Simulation summary

| Crystal | Symmetry | System | lab value | Method | Remark | Result |
|---|---|---|---|---|---|---|
| amorphous In<sub>0.79</sub>Sn<sub>0.13</sub>Ga<sub>0.08</sub>O<sub>1.56</sub> | - | - | - | r²SCAN+rVV10 | a learned potential made the glass | phonon entropy S<sub>ph</sub> (T = 300 K) 2.63 k_B per atom; zero-point vibrational energy (ZPVE) 61.8 meV atom⁻¹ |
| La3Ni2Pt7 | R-3m | - | - | r2SCAN | - | formation energy relative to the convex hull 18 meV atom⁻¹; cohesive energy 6.01 eV/atom; electronic density of states at the Fermi level N(E<sub>F</sub>) 0.55 per eV per atom; band value of the electronic specific heat coefficient 15.5 mJ/(mol K²); density 14.23 g cm⁻³; ΔH<sub>f</sub> (incl. SOC) -0.916 eV/atom |
| tetragonal intermetallic NbNiCuZn | P4mm, #99 | - | - | r2SCAN | - | formation energy relative to the convex hull 67 meV atom⁻¹; cohesive energy 4.23 eV/atom; electronic density of states at the Fermi level N(E<sub>F</sub>) 0.63 per eV per atom; band value of the electronic specific heat coefficient 5.96 mJ/(mol K²); density 8.81 g cm⁻³ |
| tetragonal intermetallic Y<sub>3</sub>MgPd<sub>4</sub> | P4/mmm, #123 | - | - | r2SCAN | - | formation energy relative to the convex hull 44 meV atom⁻¹; cohesive energy 4.63 eV/atom; electronic density of states at the Fermi level N(E<sub>F</sub>) 0.48 per eV per atom; band value of the electronic specific heat coefficient 8.96 mJ/(mol K²); density 7.37 g cm⁻³ |
| monoclinic silver chromium titanium selenide Ag<sub>3</sub>Cr<sub>2</sub>TiSe<sub>6</sub> | C2/m, #12 | - | - | r2SCAN | - | formation energy relative to the convex hull 67 meV atom⁻¹; cohesive energy 3.60 eV/atom; electronic density of states at the Fermi level N(E<sub>F</sub>) 0.05 per eV per atom; band value of the electronic specific heat coefficient 1.3 mJ/(mol K²); density 5.73 g cm⁻³ |
| tetragonal lanthanum ruthenium phosphide LaRu<sub>2</sub>P<sub>2</sub> | I4/mmm, #139 | - | Sommerfeld coefficient = 11.5 mJ/(mol K²) (by heat capacity, on single crystals) | r2SCAN | - | superconducting energy gap 0.50 meV; spread in the pairing gap Δ 89 %; London penetration depth λ<sub>L</sub> 58 nm; SC coherence length (ξ) 120 nm; γ (with electron-phonon mass enhancement) 11 mJ/(K² mol of formula units); spin-summed Fermi-level DOS 0.55 per eV per atom |
| orthorhombic intermetallic TiRu<sub>6</sub>Ga<sub>5</sub> | Cmmm, #65 | - | - | r2SCAN | - | formation energy relative to the convex hull 0.0 meV atom⁻¹; cohesive energy 5.19 eV/atom; electronic density of states at the Fermi level N(E<sub>F</sub>) 0.78 per eV per atom; band value of the electronic specific heat coefficient 22.0 mJ/(mol K²); density 10.2 g cm⁻³ |
| orthorhombic Br1 In5 S5 | Pmn2<sub>1</sub>, #31 | - | - | r2SCAN | - | S<sub>vib</sub> at 50 K 73 J/(mol K); S<sub>vib</sub> at 100 K 169 J/(mol K); S<sub>vib</sub> at 200 K 317 J/(mol K); S<sub>vib</sub> at 298 K 417 J/(mol K); S<sub>vib</sub> at 600 K 602 J/(mol K); S<sub>vib</sub> at 1000 K 740 J/(mol K) |
| trigonal niobium vanadium telluride NbVTe<sub>4</sub> | P-3m1, #164 | (1+1) SL | - | PBEsol+DMFT | - | Sommerfeld coefficient γ 19.962 mJ/(mol K²) |
| Pd3CuGa | Cmcm | - | - | r2SCAN | - | formation energy relative to the convex hull 6 meV atom⁻¹; cohesive energy 4.25 eV/atom; electronic density of states at the Fermi level N(E<sub>F</sub>) 0.27 per eV per atom; band value of the electronic specific heat coefficient 3.15 mJ/(mol K²); density 10.79 g cm⁻³ |
| trigonal intermetallic Y<sub>3</sub>MgAl<sub>8</sub> | P3m1, #156 | - | - | r2SCAN | - | formation energy relative to the convex hull 32 meV atom⁻¹; cohesive energy 3.99 eV/atom; electronic density of states at the Fermi level N(E<sub>F</sub>) 0.55 per eV per atom; band value of the electronic specific heat coefficient 15.6 mJ/(mol K²); density 3.55 g cm⁻³ |
| Pb2TiNbO6 | P4/mmm | +2% biaxial strain in the (001) plane | - | PBEsol+DMFT | - | Sommerfeld coefficient γ 8.86 mJ/(mol K²) |
| monoclinic molybdenum vanadium platinum sulfide MoVPt<sub>2</sub>S<sub>8</sub> | P2, #3 | - | - | PBEsol+DMFT | - | Sommerfeld coefficient γ 22.37 mJ/(mol K²) |
| tetragonal titanium vanadium silicide Ti<sub>2</sub>VSi<sub>2</sub> | P4/mbm, #127 | - | - | PBEsol+DMFT | - | Sommerfeld coefficient γ 7.530 mJ/(mol K²) |
| cubic sodium dysprosium palladium oxide NaDyPd<sub>6</sub>O<sub>8</sub> | Pm-3, #200 | - | - | r2SCAN | - | C<sub>V</sub> at 50 K 53 J/(mol K); C<sub>V</sub> at 100 K 146 J/(mol K); C<sub>V</sub> at 200 K 259 J/(mol K); C<sub>V</sub> at 298 K 318 J/(mol K); C<sub>V</sub> at 600 K 374 J/(mol K); C<sub>V</sub> at 1000 K 390 J/(mol K) |
| orthorhombic Ba1 Mn2 O9 P2 | Pnma, #62 | - | - | a learned potential, quasi-harmonic to first order, at constant pressure, without any electrons' part, on a structure that the potential relaxed and DFT didn't | - | C<sub>p</sub> at 300 K (MLIP) 238 J/(mol K) |
| Mg4FeO5 | I4/m | - | - | harmonic phonons (r²SCAN+U, with PBEsol+U's Born charges) | - | ratio of upper to lower edge of the lowest phonon band gap (r2SCAN+U, 1 if no gap) 1; r2SCAN+U ZPE 69.8 meV atom⁻¹; vibrational entropy at 298 K (r2SCAN+U) 150 J/(mol K); vibrational heat capacity C<sub>v</sub> at 298 K from r2SCAN+U harmonic phonons 189 J/(mol K) |
| K4Cu8Te11 | C2/m | - | - | r²SCAN+rVV10 | - | formation energy relative to the convex hull 2 meV atom⁻¹; cohesive energy 3.22 eV/atom; electronic density of states at the Fermi level N(E<sub>F</sub>) 0.10 per eV per atom; band value of the electronic specific heat coefficient 5.3 mJ/(mol K²); density 5.61 g cm⁻³; ΔH<sub>f</sub> (incl. SOC) -0.421 eV/atom |
| orthorhombic intermetallic Sr<sub>3</sub>Ni<sub>2</sub>Ga<sub>3</sub> | Cmcm, #63 | - | - | r2SCAN | - | formation energy relative to the convex hull 74 meV atom⁻¹; cohesive energy 3.26 eV/atom; electronic density of states at the Fermi level N(E<sub>F</sub>) 0.51 per eV per atom; band value of the electronic specific heat coefficient 9.68 mJ/(mol K²); density 5.18 g cm⁻³ |
| monoclinic lanthanum tantalum selenide LaTaSe<sub>3</sub> | C2/m, #12 | - | - | r2SCAN | - | formation energy relative to the convex hull 88 meV atom⁻¹; cohesive energy 5.42 eV/atom; electronic density of states at the Fermi level N(E<sub>F</sub>) 0.34 per eV per atom; band value of the electronic specific heat coefficient 3.95 mJ/(mol K²); density 7.57 g cm⁻³; ΔH<sub>f</sub> (incl. SOC) -1.519 eV/atom |
| Mg2ZnRuO6 | R3 | - | - | r2SCAN | - | C<sub>V</sub> at 50 K 21 J/(mol K); C<sub>V</sub> at 100 K 67 J/(mol K); C<sub>V</sub> at 200 K 148 J/(mol K); C<sub>V</sub> at 298 K 191 J/(mol K); C<sub>V</sub> at 600 K 232 J/(mol K); C<sub>V</sub> at 1000 K 243 J/(mol K) |
| tetragonal intermetallic ZrPd<sub>2</sub>Co | P4/mmm, #123 | - | - | PBEsol+DMFT | - | Sommerfeld coefficient γ 21.648 mJ/(mol K²) |
| monoclinic C<sub>16</sub>H<sub>14</sub>K<sub>2</sub>N<sub>6</sub>O<sub>5</sub> | C2, #5 | - | - | r²SCAN+rVV10 | - | S<sub>vib</sub> at 50 K 77 J/(mol K); S<sub>vib</sub> at 100 K 189 J/(mol K); S<sub>vib</sub> at 200 K 370 J/(mol K); S<sub>vib</sub> at 298 K 520 J/(mol K); S<sub>vib</sub> at 600 K 916 J/(mol K); S<sub>vib</sub> at 1000 K 1316 J/(mol K) |
| rhombohedral intermetallic NbW<sub>2</sub>Mo<sub>3</sub>Co<sub>7</sub> | R3m, #160 | -2.4% (0001) biaxial strain | - | PBEsol+DMFT | - | Sommerfeld coefficient γ 58.98 mJ/(mol K²) |
| cubic intermetallic ZrTiMnIr | F-43m, #216 | - | - | r2SCAN | - | formation energy relative to the convex hull 131 meV atom⁻¹; cohesive energy 5.71 eV/atom; electronic density of states at the Fermi level N(E<sub>F</sub>) 0.22 per eV per atom; band value of the electronic specific heat coefficient 2.08 mJ/(mol K²); density 10.36 g cm⁻³; ΔH<sub>f</sub> (incl. SOC) -0.531 eV/atom |
| orthorhombic ordered Sc<sub>0.5</sub>In<sub>0.25</sub>Ga<sub>0.25</sub>N | Cmmm, #65 | - | - | PET-OMAD-S (machine-learned potential) | - | frequency of the lowest Γ-point optical mode (negative values denote imaginary frequencies) 96.83 cm^-1; mean linear expansion coefficient α at 300 K 10.10 ppm/K; overall Grueneisen parameter (T = 300 K) 1.937; molar heat capacity at constant pressure and 300 K 40.94 J/(mol K); standard entropy at 298.15 K 40.50 J/(mol K) |
| orthorhombic Ag2 Ba1 Ge1 Se4 | I222, #23 | - | - | r²SCAN+rVV10 | - | S<sub>vib</sub> at 50 K 72.0 J/(mol K); S<sub>vib</sub> at 100 K 159.2 J/(mol K); S<sub>vib</sub> at 200 K 276.8 J/(mol K); S<sub>vib</sub> at 298 K 352.0 J/(mol K); S<sub>vib</sub> at 600 K 488.8 J/(mol K); S<sub>vib</sub> at 1000 K 590.4 J/(mol K) |
| amorphous Sb18Ge5S58Te19 | - | - | - | r²SCAN+rVV10 | a learned potential made the glass | phonon entropy S<sub>ph</sub> (T = 300 K) 4.57 k_B per atom; zero-point vibrational energy (ZPVE) 32.3 meV atom⁻¹ |
| monoclinic intermetallic ScNiGa | C2/m, #12 | - | - | r2SCAN | - | formation energy relative to the convex hull 54 meV atom⁻¹; cohesive energy 4.47 eV/atom; electronic density of states at the Fermi level N(E<sub>F</sub>) 0.61 per eV per atom; band value of the electronic specific heat coefficient 4.29 mJ/(mol K²); density 6.12 g cm⁻³ |
| SrGeMoO5 | C2/c | - | - | r²SCAN+U | - | C<sub>V</sub> at 50 K 24.0 J/(mol K); C<sub>V</sub> at 100 K 65.6 J/(mol K); C<sub>V</sub> at 200 K 123.2 J/(mol K); C<sub>V</sub> at 298 K 152.8 J/(mol K); C<sub>V</sub> at 600 K 184.8 J/(mol K); C<sub>V</sub> at 1000 K 193.6 J/(mol K) |
| orthorhombic strontium platinum gallium germanide SrPtGa<sub>2</sub>Ge | Imm2, #44 | - | - | r2SCAN | - | formation energy relative to the convex hull 81 meV atom⁻¹; cohesive energy 4.05 eV/atom; electronic density of states at the Fermi level N(E<sub>F</sub>) 0.33 per eV per atom; band value of the electronic specific heat coefficient 3.95 mJ/(mol K²); density 8.22 g cm⁻³; ΔH<sub>f</sub> (incl. SOC) -0.631 eV/atom |
| ErBi | Fm-3m | - | formation enthalpy = -180 kJ/mol, or -0.933 eV per atom (at 300 K, by direct isoperibolic calorimetry) | r²SCAN+rVV10 | 4f levels left out | formation energy relative to the convex hull 0.0 meV atom⁻¹; electronic density of states at the Fermi level N(E<sub>F</sub>) 0.12 per eV per atom; band value of the electronic specific heat coefficient 0.54 mJ/(mol K²); density 10.4 g cm⁻³; ΔH<sub>f</sub> (incl. SOC) -1.050 eV/atom |